First-principles data

tetragonal PbO (#129) by DD-r²SCANH with spin-orbit coupling -> calculated band gap 2.71 eV; vs experiment: band gap 1.9 eV (litharge (α, tetragonal))
rhombohedral RbNbO<sub>3</sub> (#160) by vdW-DF2 -> calculated band gap 2.67 eV
triclinic C<sub>26</sub>H<sub>22</sub>Bi<sub>2</sub>Br<sub>6</sub>S<sub>4</sub> (#2) by HSE06 -> calculated band gap 2.74 eV
tetragonal In<sub>2</sub>SeS (#123), 1/1 superlattice by LDA -> calculated band gap 0.00 eV
stannite Cu<sub>2</sub>CdSnSe<sub>4</sub> (#121) by HISS -> calculated band gap 1.20 eV; vs experiment: band gap 0.89 eV
tetragonal MgZr<sub>5</sub>Zn<sub>4</sub>(1 1 0) (#123), 9.4 Å slab by HSE06 -> calculated band gap 0.00 eV
monoclinic Ca<sub>2</sub>Rh<sub>3</sub>Ir<sub>3</sub>B<sub>4</sub> (#10) by r²SCAN -> calculated band gap 0.00 eV
tetragonal NaCuC<sub>2</sub> (#123), under biaxial strain of +2% in the (110) plane, other dimensions fixed by vdW-DF-cx -> calculated band gap 1.12 eV
As4S5 (P21) by DD-RSH-CAM -> calculated band gap 2.92 eV
rhombohedral In<sub>4</sub>GaAs<sub>3</sub>Sb<sub>2</sub>(11-20) (#160), 4.4 Å slab by HSE12+SOC -> calculated band gap 2.14 eV
tetragonal BeCdSnSiP<sub>4</sub> (#82) by HISS -> calculated band gap 1.82 eV
monoclinic Au<sub>3</sub>InO<sub>6</sub> (#12) by HSE06 -> calculated band gap 2.53 eV